First-principles data

(101)-oriented ZrMoRu2P2 surface [P21/m] by PET-MAD => MLIP molecular adsorption energy of N2 (MLIP-relaxed structures) -1.07 eV
Ag2TaNbO6 [P21/c] by DFT-r2SCAN => D_calc 8.03 g/cm^3, energy above the convex hull of competing phases 13 meV atom⁻¹, E_coh per atom 5.87 eV/atom
PbYBiSe4 [P2/m] by r2SCAN+rVV10 => D_calc 6.50 g/cm^3, energy above the convex hull of competing phases 43 meV atom⁻¹, E_coh per atom 4.06 eV/atom
SrI2 [I41/amd] by r2SCAN+rVV10 => volume 47.6 Å^3/atom [measured: SrI2 (Pbca): volume = 41.45 Å³/atom (diffraction)]